At the r²SCAN+rVV10 with independent particles and HSE06's gap level, SrAl2Te4 (I422) shows a high-frequency dielectric constant ε_∞ in the independent-particle approximation of 6.77, a polarization anisotropy of the absorption onset of 0.01 eV, a photovoltaic efficiency limit for an absorber thickness of 500 nm of 3.2 % and an abs. coeff. (589 nm) of 0.00 per μm. According to r²SCAN with independent particles and HSE06's gap, BaN3Cl (P21/m) (gap: HSE06, wavelength: 589, thickness: 500) has a high-frequency dielectric constant ε_∞ in the independent-particle approximation of 3.42. According to r²SCAN+rVV10 with independent particles and HSE06's gap, Si2P4O3F2 (P21) has a high-frequency dielectric constant ε_∞ in the independent-particle approximation of 5.08, a polarization anisotropy of the absorption onset of 1.78 eV, a photovoltaic efficiency limit for an absorber thickness of 500 nm of 28.8 % and an abs. coeff. (589 nm) of 7.44 per μm. At the r²SCAN with independent particles and HSE06's gap level, double perovskite ReSr2LiO6 (I4/m) shows a high-frequency dielectric constant ε_∞ in the independent-particle approximation of 4.93, an Abbe number of 13.1, a polarization anisotropy of the absorption onset of 0.05 eV, a photovoltaic efficiency limit for an absorber thickness of 500 nm of 1.0 % and an abs. coeff. (589 nm) of 0.00 per μm. According to r²SCAN+D4 with independent particles and HSE06's gap, BiTeCl (P63mc) (gap: HSE06, wavelength: 589, thickness: 500) has a high-frequency dielectric constant ε_∞ in the independent-particle approximation of 8.74. At the r²SCAN with independent particles and HSE06's gap level, TlNbWO6 (Ima2) (gap: HSE06, wavelength: 589, thickness: 500) shows a high-frequency dielectric constant ε_∞ in the independent-particle approximation of 4.82. According to r²SCAN+rVV10 with independent particles and r²SCAN+rVV10's gap, AgK2As (Cmcm) has a high-frequency dielectric constant ε_∞ in the independent-particle approximation of 7.30 and a polarization anisotropy of the absorption onset of 0.15 eV. According to r²SCAN with independent particles and HSE06's gap, CdAs2O6 (P-31m) has a high-frequency dielectric constant ε_∞ in the independent-particle approximation of 3.59, an Abbe number of 46.5, a polarization anisotropy of the absorption onset of 0.23 eV and an abs. coeff. (589 nm) of 0.00 per μm. According to an independent-particle absorption spectrum (r²SCAN+rVV10, shifted to HSE06's gap), BaKSb (F-43m) has a high-frequency dielectric constant ε_∞ in the independent-particle approximation of 5.89, a static birefringence Δn (IPA) of 0.000, a static refractive index in the independent-particle approximation of 2.43, a polarization anisotropy of the absorption onset of 0.00 eV and a calculated absorption onset relative to the band gap of 0.15 eV. According to r²SCAN+rVV10 with independent particles and HSE06's gap, K5As2O4N9 (P1) (gap: HSE06, wavelength: 589, thickness: 500) has a high-frequency dielectric constant ε_∞ in the independent-particle approximation of 3.04. According to r²SCAN+rVV10 with independent particles and HSE06's gap, LiAlSn2Sb4 (I-4) has a high-frequency dielectric constant ε_∞ in the independent-particle approximation of 12.68, a polarization anisotropy of the absorption onset of 0.03 eV and an abs. coeff. (589 nm) of 35.58 per μm. At the r²SCAN with independent particles and HSE06's gap level, GaPO4 (C2) (gap: HSE06, wavelength: 589, thickness: 500) shows a high-frequency dielectric constant ε_∞ in the independent-particle approximation of 2.15. In the lab, GaPO4 (P3121) shows an electronic permittivity of 2.57 (optical).